MgScNi$_4$ (F$\bar{4}$3m) by PBEsol+DMFT => largest lasting moment of a d shell in the paramagnet 0.098 μB, largest instantaneous moment of a d shell 0.989 μB, mass enhancement of the quasiparticles 1.494
ZnSn$_2$Sb$_2$ (P222) by r²SCAN+rVV10 => formation energy -0.1 eV per atom
C$_{11}$H$_{13}$N$_5$O$_5$ (P1) by r²SCAN+rVV10 => electron effective mass 5.70 electron masses
BaGeO$_3$/KNbO$_3$, pseudomorphic on KNbO$_3$(001) by a dielectric-dependent hybrid+SOC (remark: this method failed a lab check: barrier for electrons) => electron barrier from the first layer into the second 1.043 eV
Zr$_2$Cu$_2$Ga$_3$ (Cmcm) by r2SCAN => nearest neighbours (Cu–Ga) 2.38 Å, nearest neighbours (Zr–Ga) 2.85 Å
TaV2Sn (P4/mmm) by r2SCAN => quadrupole coupling size (V) 4.59 MHz, highest NQR line (V) 0.984 MHz, field gradient Vzz (Sn) -10.3 ×10²¹ V/m², field gradient's asymmetry (Sn) 0.00
orthorhombic strontium hafnate (Pnma), holes by HSE06+SOC => highest power factor over relaxation time (300 K) 29 ×10¹⁰ W/(m K² s), highest power factor over relaxation time (600 K) 47 ×10¹⁰ W/(m K² s), highest power factor over relaxation time (900 K) 55 ×10¹⁰ W/(m K² s)
Si3Ge6C (R3m), -2% uniaxial strain along [0001] by r2SCAN => lattice constant a 3.839 Å, lattice constant c 45.94 Å, density 4.521 g/cm³, mean distance to the nearest neighbour 2.260 Å, shortest distance from Ge to its first shell of neighbours 2.287 Å, longest distance from Ge to its first shell of neighbours 2.421 Å
ordered RbYTe$_{1.5}$S$_{0.5}$ (P3m1) by r²SCAN+rVV10 => nearest neighbours (Y–S) 2.84 Å, nearest neighbours (Y–Te) 3.07 Å, nearest neighbours (Rb–S) 3.40 Å, nearest neighbours (Rb–Te) 3.58 Å
NbPt$_3$ (Pm$\bar{3}$m), -0.5% (001) biaxial strain by PBEsol => volume 15 Å³ per atom; vs observed: unstrained NbPt3 (P21/m): volume 15.35 Å³/atom (diffraction)
SrZn2Sb2 (I4/mmm) by HSE06 (remark: without spin-orbit coupling) => calculated band gap 0.1 eV; vs observed: SrZn2Sb2 (P-3m1): band gap 0.27 eV (polycrystal, thermal gap from the Seebeck maximum)
ordered Mg$_{0.4}$Zn$_{0.6}$S$_{0.4}$Te$_{0.6}$ (11$\bar{2}$0) surface (R3m), 4.2 Å thin film by PBEsol => surface ionization energy 5.8 eV
BaAu$_2$F$_8$ (I422) by r2SCAN => nearest neighbours (Au–F) 1.93 Å, nearest neighbours (Ba–F) 2.69 Å
Fm-3m DyH2(111) on P42/mnm MgF2(100) by r²SCAN+rVV10 => shortest distance across 1.91 Å, interface dipole -0.50 eV
SrCa$_2$LaRh (P4/mmm), keeping the SrCa$_2$LaNi lattice by HSE06 => calculated band gap 0.0 eV
Ti$_4$N (Pm$\bar{3}$m) by r2SCAN => reflectance (450 nm) 52 %, reflectance (550 nm) 46 %, reflectance (633 nm) 52 %, reflectance (650 nm) 52 %